DFT results

formula; symmetry; system; method; remark; result; lab value
K3LaSm2S6; #12; -; r2SCAN+rVV10; -; "effective electron mass in the b direction 0.56 m_e; electron effective mass along a direction 3° from [100] 0.57 m_e; effective electron mass at 3° to the ab-plane normal 0.71 m_e"; -
ZrNCl on GeSe; -; -; HSE06 with r2SCAN's spin-orbit shift; unreliable, as it has next to no gap; "calculated band gap of GeSe 1.819 eV; calculated band gap of ZrNCl 2.881 eV"; -
wurtzite zinc telluride; #186; +1.5% biaxial strain in the (10-10) plane; PBEsol; -; "min. optical phonon freq. at Γ (imag. as negative) 41.10 cm⁻¹; direction-averaged lattice contribution to the thermal conductivity at 300 K 15.19 W/(m·K); 300 K lattice thermal conductivity (LTC) transverse to the c axis 15.21 W/(m·K); lattice contribution to the c-axis thermal conductivity at 300 K 15.14 W/(m·K); average κL at 300 K (isotopically pure) 15.68 W/(m·K)"; unstrained ZnTe (cubic, F-43m): thermal conductivity 0.18 W/(cm K) (300 K)
manganese ditelluride; #164; sheet, 3 layers; rVV10; -; cleavage energy Ecl 0.5 J m⁻²; -
V4Ga2N; I41/amd; -; r2SCAN; -; "3d orbital population per V atom (occupied states) 3.9; centroid of the occupied V 3d PDOS (EF = 0) -1.98 eV; 4s orbital population per Ga atom (occupied states) 1.1; centroid of the occupied Ga 4s PDOS (EF = 0) -7.46 eV; 4p orbital population per Ga atom (occupied states) 2.5; centroid of the occupied Ga 4p PDOS (EF = 0) -3.40 eV"; -
Cu2AlBSe4; #82; boron-site lead (PbB), 1 in 4; r2SCAN+rVV10; -; energy of substitution 0.9 eV; -
Y6Mg2AlIn3; #107; -; PBEsol; -; min. optical phonon freq. at Γ (imag. as negative) 63.01 cm⁻¹; -
Ba2Au4ZnGe3; #115; -; r2SCAN; -; "shear modulus μ 28.1 GPa; elastic modulus 74.6 GPa; Poisson's coefficient ν 0.33; volumetric mass density 9.88 g/cm^3; bulk modulus B 72.9 GPa; elastic anisotropy (universal index) 0.69"; -
CaCuBN; #129; -; r2SCAN; -; formation energy per atom -0.8 eV atom⁻¹; -
CsPbPaS4; #74; -; r2SCAN+rVV10; -; "calculated smallest valence-to-conduction band separation at the same k-point 1.68 eV; bandgap calculated with spin–orbit coupling (SOC) 1.31 eV"; -
BaCaSn2O6; #123; -; PBEsol; -; average volume per atom 14 Å^3/atom; -
Nb5Mn4Fe; #123; -; r2SCAN; -; "saturation magnetic polarisation Js 0.085 T; spin polarization of the density of states at the Fermi level 41 %"; -
Pb2Fe2OS2F2; #139; -; PBEsol; -; calculated band gap Eg 0.0 eV; -
Cd4ZnTe5; I-4; temperature: 900, bands: hse06, carriers: electrons, doping: 19; AMSET without the carriers' screening of phonons (r2SCAN's bands fitted to HSE06's, with spin-orbit coupling); -; "relative contribution of polar optical phonons to electron scattering in the pure crystal at 900 K 93 %; intrinsic electron–polar-phonon scattering rate at 900 K 89.2 per ps; n-type Seebeck coefficient S (10¹⁹ cm⁻³, 900 K, AMSET) -172 μV/K"; -
CrMoF6; R-3; at 600 K; r2SCAN+U; -; "frequency at 50% cumulative lattice thermal conductivity 67 cm⁻¹; frequency at 90% cumulative lattice thermal conductivity 202 cm⁻¹"; -
Sb4O7; #2; -; HSE06; -; optical transition energy (median) 7.687 eV; -
C28H22O2S4; #14; at 2 GPa; r2SCAN+D3(BJ); -; min. optical phonon freq. at Γ (imag. as negative) 15.55 cm⁻¹; -
Zr2IrCu; #26; -; r2SCAN; -; B0 154 GPa; -
TlZrTaO6; #102; -; r2SCAN; -; "EFG tensor eigenvalue Vzz for Ta 12.8 ×10²¹ V/m²; ηQ(Ta) 0.25; Ta NQCC (absolute value) 979 MHz; highest Ta NQR frequency 208 MHz"; -
Cs2TlSbF6; #146; -; r2SCAN; -; "electron density-of-states effective mass 1.7 m_e; effective conduction band density of states (300 K) 5.8e+19 per cm³; splitting between the lowest and second-lowest conduction bands 0.00 eV; effective hole mass 1.5 m_e; hole DOS mass mdh 1.4 m_e; effective density of states at the valence band edge at 300 K 4.3e+19 per cm³"; -
HfSiO4; I41/amd; Ti on Hf's site next to a vacancy of Hf; r2SCAN; -; (0/-2) transition level above the valence band 0.87 eV; -
magnesium germanium nitride; #122; magnesium vacancy (VMg); r2SCAN with HSE06 band edges; further charges may be stable; "unpaired electron count at charge +4 0.00; unpaired electron count at charge +3 1; unpaired electron count at charge +2 0.00; unpaired electron count at charge 0 2; unpaired electron count at charge -1 1; unpaired electron count at charge -2 0.00"; -
La2ScZn3Ga4; #115; -; r2SCAN; -; "Sc NQCC (absolute value) 9.56 MHz; highest Sc NQR frequency 2.05 MHz"; -
IrAuIn3; P2; -; r2SCAN; -; "5d orbital population per Ir atom (occupied states) 8.2; centroid of the occupied Ir 5d PDOS (EF = 0) -2.42 eV; 5d orbital population per Au atom (occupied states) 9.6; centroid of the occupied Au 5d PDOS (EF = 0) -4.75 eV; 5s orbital population per In atom (occupied states) 1.2; centroid of the occupied In 5s PDOS (EF = 0) -5.59 eV"; -
NaTl-type LiZn; -; -; r2SCAN; -; average volume per atom 14 Å^3/atom; volume 15.14 Å³/atom (diffraction)
CoCl3F4; #2; -; r2SCAN+U+rVV10; -; "N_3d(EF) of Co in states/(eV·Co atom) 0.090; N_3p(EF) of Cl in states/(eV·Cl atom) 0.39; N_2p(EF) of F in states/(eV·F atom) 0.062"; -
Sn2IF3; #63; -; HSE06; -; "calculated smallest valence-to-conduction band separation at the same k-point 3.45 eV; bandgap calculated with spin–orbit coupling (SOC) 3.12 eV; calculated Eg^dir (with SOC) 3.32 eV"; -
NbCoZn2; #216; -; r2SCAN; -; "elastic stiffness constant C11 185 GPa; elastic stiffness constant C12 136 GPa; elastic stiffness constant C44 90.5 GPa"; -
YTi2N3; #139; at 4.5 GPa; SevenNet-0 (machine-learned potential); -; min. optical phonon freq. at Γ (imag. as negative) 156.0 cm⁻¹; -
Fe4Pt3O12; P63/mmc; -; r2SCAN+U; -; average volume per atom 11 Å^3/atom; -
Ba3Pd4Sn2; #12; -; r2SCAN; -; "color coordinate L* 72; CIELAB a* 1; color parameter b* 5; C* 5"; -
In4PBi2Sb; #115; -; PBEsol; -; min. optical phonon freq. at Γ (imag. as negative) 24.63 cm⁻¹; -